Computed values

tetragonal Al₄IrNpSi₂ [P4/mmm] by DFT (r2SCAN) => formation energy per atom -0.62 eV per atom
Sr2PtSe [P4/mmm] by DFT (r2SCAN) (remark: doubtful: two programs disagree under PBEsol) => formation energy per atom -1.51 eV per atom
SrTiTaIr2 [I-4m2] by DFT (r2SCAN) => formation energy per atom -0.64 eV per atom
tetragonal CdSSe₄Zn₄ [I4̄m2] by r²SCAN+D3(BJ) (remark: doubtful: it includes the strain energy of another functional's geometry) => formation energy per atom -0.83 eV per atom
cubic CRu₃Sc [Pm3̄m] by DFT (r2SCAN) => formation energy per atom -0.34 eV per atom
α-germanium(II) telluride by OFR2 => formation energy per atom -0.05 eV per atom; vs observed: formation enthalpy -49.6 kJ/mol (at 298 K)
Cd4Nb3SbO14 [R-3m] by DFT (r2SCAN) => formation energy per atom -2.16 eV per atom
CuMg31Ti7NbN32 [P1] by r²SCANh => formation energy per atom -1.14 eV per atom
monoclinic CdMg₂Se₄Te₂Zn₃ [Cm] by r²SCAN+rVV10 => formation energy per atom -0.83 eV per atom
rhombohedral Al₂N₈Sc₃Y₃ [R3m] by PET-OMat-S (machine-learned potential) => formation energy per atom -1.58 eV per atom
tetragonal AuSi₂ [I4/mmm] by hybrid DFT (HSE06) (remark: doubtful: it includes the strain energy of another functional's geometry) => formation energy per atom 0.58 eV per atom
hexagonal aluminium nitride [P6cc] by HSEsol => formation energy per atom -1.38 eV per atom; vs observed: AlN (P63mc): formation enthalpy -1.66 eV/atom (298 K)
tetragonal Br₂Cs₂ORb₂ [I4/mmm] by DFT (r2SCAN) => formation energy per atom -1.64 eV per atom
trigonal BeCd₅Te₆ [P3m1] by rVV10 (remark: doubtful: it includes the strain energy of another functional's geometry) => formation energy per atom -0.30 eV per atom
Y4Ag2InGa [R-3m] by DFT-PBEsol => formation energy per atom -0.48 eV per atom
tetragonal AgAl₂Y₅ [I4/mcm] by DFT (r2SCAN) => formation energy per atom -0.30 eV per atom
trigonal PtS₈Ti₃ [P3̄m1] by rev-vdW-DF2 => formation energy per atom -1.21 eV per atom
trigonal Al₅AsGaP₅ [P3m1] by DFT (r2SCAN) => formation energy per atom -0.69 eV per atom
rhombohedral AgI₆KSn₂ [R3] by r²SCAN+rVV10 => formation energy per atom -0.66 eV per atom
monoclinic dibismuth tritelluride [C2/m] by r²SCAN+rVV10 => formation energy per atom -0.20 eV per atom; vs observed: Bi2Te3 (R-3m): formation enthalpy -79.1 kJ/mol (at 298 K, by electromotive force measurements)
monoclinic MoSe₅TiV [P2₁/m] by r²SCAN+rVV10 => formation energy per atom -1.01 eV per atom
TiB [I41/amd] by AM05 (remark: doubtful: it includes the strain energy of another functional's geometry) => formation energy per atom -0.86 eV per atom; vs observed: TiB (Pnma): formation enthalpy -160.25 kJ/mol (single crystal, 298.15 K, reduced from 2340 K using estimated entropy and heat capacity; uncertainty 38 kJ/mol, Knudsen effusion mass spectrometry)
tetragonal AlGeTi [P4/nmm] by DFT (r2SCAN) => formation energy per atom -0.45 eV per atom
Zr3NiO [Cmcm] by r²SCAN+rVV10 => formation energy per atom -1.43 eV per atom